| Formula | Symmetry | System | Functional | Remark | Result | experiment |
|---|---|---|---|---|---|---|
| Al2Ag3Sr3 | Pnma | - | r2SCAN meta-GGA | - | avg. Bader charge (Sr) 1.32 e; avg. Bader charge (Ag) -1.55 e; avg. Bader charge (Al) 0.35 e | - |
| Nb3Sn/ZnTe(001) stack | - | - | r2SCAN meta-GGA | - | interface energy 0.82 J/m2 | - |
| Zr5Sc2O13 | R3 | T = 300 K | r2SCAN meta-GGA | - | median mean free path of heat-carrying phonons 36 nm; median speed of heat-carrying phonons 4.1 km/s; median relaxation time of heat-carrying phonons 8.3 ps | - |
| Ga5In2PSb6 | R3m | keeping the In2Ga5PAs6 lattice | r2SCAN meta-GGA | - | average nearest-neighbor distance 2.467 Å; ⟨d_NN⟩ (Sb site, 4-fold coordination) 2.526 Å | - |
| Fe3Pt2 | I4/mmm | - | r2SCAN meta-GGA | - | ħω_p 6.04 eV; Fermi-surface rms average of v_F 6.14 ×10⁵ m/s; product of resistivity and mean free path 11.0 ×10⁻¹⁶ Ω m²; ω_p,min 5.44 eV; maximum plasma frequency 6.31 eV; ρλ product along the best axis 9.11 ×10⁻¹⁶ Ω m² | - |
| Au4Ge | Cmmm | - | r2SCAN meta-GGA | - | Au 5d contribution to N(E_F) in states per eV per Au atom 0.11; Ge 4s contribution to N(E_F) in states per eV per Ge atom 0.10; Ge 4p contribution to N(E_F) in states per eV per Ge atom 0.49 | - |
| Pd5Rh | P4/mmm | - | r2SCAN meta-GGA | - | R at λ = 450 nm 69 %; R at λ = 550 nm 71 %; R at λ = 633 nm 73 %; R at λ = 650 nm 74 % | - |
| stannite Cu2HgGeS4 | I-42m | - | optPBE-vdW | - | lowest optical-branch frequency at the BZ center (negative for an imaginary mode) 38.96 cm⁻¹ | - |
| Sr2BN2F | Pnma | - | r2SCAN meta-GGA | - | single-crystal elastic constant C44 6.8 GPa; single-crystal elastic constant C55 39.1 GPa; single-crystal elastic constant C66 30.3 GPa | - |
| Ca6Sb2AsP | P2_1/c | C-on-Sb substitution | r2SCAN+rVV10 with HSE06 band edges | further charges may be stable | number of unpaired electrons in the +3 charge state 2; number of unpaired electrons in the +2 charge state 1; number of unpaired electrons in the 0 charge state 1; number of unpaired electrons in the -1 charge state 0.00 | - |
| NbUKO6 | Pnma | - | r2SCAN meta-GGA | - | calculated smallest direct band-gap energy E_g,dir 2.40 eV; calculated band-gap energy (incl. SOC) 2.09 eV | - |
| FeCaBaN2 | C2/m | T = 300 K | r2SCAN meta-GGA | - | third-order force as a percentage of the second-order force for classical thermal displacements 19; percentage contribution of four-phonon processes to the scattering of heat-carrying phonons 4; 100 × κ_C/(κ_P + κ_C) 2 | - |
| langasite (La3Ga5SiO14) | P3 | electrons in the conduction band | HSE06+SOC | - | maximum PF/τ at 300 K 2.7 ×10¹⁰ W/(m K² s); maximum PF/τ at 600 K 8.5 ×10¹⁰ W/(m K² s); maximum PF/τ at 900 K 16 ×10¹⁰ W/(m K² s) | - |
| Rb2Cd2TeO6 | C2/m | - | r2SCAN meta-GGA | - | average Bader volume of Rb 24.2 Å³; average Bader volume of Cd 15.2 Å³; average Bader volume of Te 8.9 Å³; average Bader volume of O 15.0 Å³ | - |
| LaAuZn2Si | Imm2 | on the lattice of LaAuZn2Ge | rSCAN | - | electronic density of states near the Fermi level (within about 0.2 eV) 0.341 states/eV per atom | - |
| wurtzite-stannite copper zinc germanium sulfide | Pmn2_1 | - | HSE06 hybrid DFT | - | calculated smallest direct band-gap energy E_g,dir 1.82 eV; calculated band-gap energy (incl. SOC) 1.82 eV | smallest direct gap 2.38 eV (300 K, electrolyte electroreflectance), band gap 2.0 eV (orthorhombic) |
| Gd(NO3)3 | P21/c | - | r2SCAN+rVV10 | - | bulk modulus 27 GPa | - |
| Rb2TeSe2 | Cmc21 | - | N12-SX | - | calculated E_g^dir 1.645 eV | - |
| MgHfN2 | Pnma | at 600 K | r2SCAN meta-GGA | - | lattice contribution to the thermal conductivity parallel to a 7.8 W/(m·K); phonon thermal conductivity along b 16 W/(m·K); phonon thermal conductivity parallel to c 6.6 W/(m·K) | - |
| Mg2Ag2F7 | Fd-3m | - | HSE06 hybrid DFT | - | magnitude of the largest Ag magnetic moment within atomic spheres 0.35 μB; magnitude of the largest F magnetic moment within atomic spheres 0.19 μB | - |
| magnesium orthovanadate (Mg3V2O8) | R-3m | - | HSE06 hybrid DFT | - | calculated E_g^dir 5.157 eV | Mg3V2O8 (Cmce): optical gap 3.85 eV (fundamental absorption boundary, optical absorption) |
| Ni7Ba6F26 | Immm | - | r2SCAN+U | - | first-neighbor distance r(Ni–F) 1.95 Å; first-neighbor distance r(Ba–F) 2.59 Å | - |
| WC-type vanadium nitride | P-6m2 | - | r2SCAN meta-GGA | - | ρ × λ (worst axis) 75.7 ×10⁻¹⁶ Ω m² | - |
| CoVGe | F-43m | temperature: 300 | Boltzmann equation in PET-MAD, on a structure that the potential relaxed and DFT didn't | - | MLIP-BTE ⟨κ_lat⟩ at 300 K 29.02 W/(m·K); lattice thermal conductivity (LTC) along the highest-LTC direction, MLFF-based BTE, 300 K 29.02 W/(m·K); smallest eigenvalue of κ_lat (ML potential, phonon BTE, T = 300 K) 29.02 W/(m·K); κ_ph anisotropy ratio (max/min, 300 K, MLFF + BTE) 1.00; Tr(κ_L)/3 of the isotope-pure crystal at 300 K from the phonon Boltzmann equation with an ML interatomic potential 31.27 W/(m·K); mean frequency-normalised phonon linewidth at 300 K from MLIP-based Boltzmann transport 0.35 % | - |